## B2NP (I-42d, No. 122), +0.5% biaxial strain in the (110) plane
GGA-PBEsol results
cell parameter a: 4.112 Å
c-axis lattice parameter: 8.111 Å
D_calc: 3.225 g/cm³
⟨dNN⟩: 1.708 Å
shortest N–neighbor distance in the first coordination shell: 1.633 Å
longest N bond length in the first coordination shell: 1.638 Å

## TcRu2RhB6 (P3m1, No. 156)
r²SCAN results
atomic volume: 9.5 Å3/atom

## RbCl (Pm-3m)
PBEsol0 results
computed band gap: 7.07 eV
experiment: RbCl (Fm-3m): band gap = 8.29 eV

## TiMn3Fe3P4 (P-6m2)
r²SCAN results
highest magnetic moment on any atom: 2.86 Bohr magnetons
saturation magnetic polarisation Js: 1.16 T
magnitude of the spin polarization at the Fermi level: 15 %
lowest energy among non-FM spin configurations, referenced to FM: 5 meV per magnetic atom

## L12 ScAl3
r²SCAN results
atomic volume: 17.1 Å3/atom

## LiCrVF6 (R3, No. 146)
r²SCAN results
D_calc: 3.61 g/cm³
signed distance to the hull of all other phases (positive above): 30 meV atom⁻¹
E_coh per atom: 4.77 eV per atom

## YCd4O(BO3)3 (Cm)
HSE results
computed minimum direct energy gap: 3.89 eV
D_calc: 5.65 g/cm³
signed distance to the hull of all other phases (positive above): 6 meV atom⁻¹

## KYS2 (R-3m)
SevenNet-l3i5+D3(BJ) (machine-learned potential) results
atomic volume: 25.2 Å3/atom
experiment: volume = 25.54 Å³/atom (293 K, diffraction)

## zincblende GaAs, -1.2% uniaxial strain along [110]
rSCAN results
energy difference ΔE with respect to the unstrained lattice: 1.333 meV atom⁻¹
uniaxial normal stress (compression negative): -1.515 GPa

## CsHg2 (Imma, No. 74)
r²SCAN results
net spin moment: 0.00 μB/atom

## Li4OS (P-43m, No. 215)
GGA-PBEsol results
computed band gap: 2.64 eV

## Co3NiSi2 (P2_1/m, No. 11), double counting: fixed, kelvin: 600
PBEsol+DMFT at 600 K with a fixed double counting results
DMFT magnetic-ion character of the band-edge states (lesser of the two edge values, 0 if there is no gap or a broad band defines it): 0.0 %